Simulation summary

| Formula | Symmetry | System | experimental value | Method | Remark | Result |
|---|---|---|---|---|---|---|
| trigonal ordered HfS0.5Se1.5 | P3m1, #156 | -3% biaxial strain in the (0001) plane | unstrained HfS0.5Se1.5 (alloy, P-3m1): band gap 1.35 eV (300 K, optical absorption edge) | r2SCAN meta-GGA | - | calculated E_gap 0.28 eV |
| tetragonal Ca2ZrIr4Ge3 | P-4m2, #115 | - | - | r2SCAN meta-GGA | - | imaginary dielectric function ε_2 (interband only) at 3 eV 15; imaginary dielectric function ε_2 (interband only) at 5 eV 8.2 |
| orthorhombic Ni5Zn3 | Cmmm, #65 | - | - | r2SCAN meta-GGA | - | C44 97.1 GPa; C55 124 GPa; C66 122 GPa |
| monoclinic HSbS2 | C2/m, #12 | - | - | ωB97X | - | calculated E_gap 6.42 eV |
| tetragonal Ta4GaB (100) | P4/mcc, #124 | - | - | r2SCAN meta-GGA | - | specific surface energy 2.77 J/m^2 |
| cubic VFeRu2 | Fm-3m, #225 | - | - | r2SCAN meta-GGA | - | saturation magnetisation μ_0M_s 1.03 T; spin polarization P at the Fermi energy -25 % |
| monoclinic PaSn4S7 | Cm, #8 | - | - | r2SCAN+rVV10 | - | N(E_F) with SOC 0.41 per eV per atom |
| NbN(10-12) [P-6m2]/Ba3In2O6(001) [I4/mmm], fit 2 | - | - | - | r2SCAN+rVV10 | this method failed a lab check: work of separation | separation work 2.02 J/m^2 |
| rhombohedral Zr3In2C2Bi2 | R-3m, #166 | - | - | r2SCAN meta-GGA | - | formation energy from the elements -0.58 eV atom⁻¹ |
| AuSn3As2 | Immm | 119Sn Mössbauer spectrum | - | r2SCAN meta-GGA | - | average isomer shift relative to CaSnO3 or SnO2 2.49 mm/s |
| trigonal Mg2SiSe4 | P-3m1, #164 | - | - | DFT (PBEsol) | without LO-TO splitting | highest-frequency Γ mode without LO–TO splitting 455 cm-1 |
| orthorhombic yttrium orthoborate | Cmcm, #63 | - | - | r2SCAN meta-GGA | - | band gap E_g neglecting spin-orbit coupling (r2SCAN) 5.88 eV |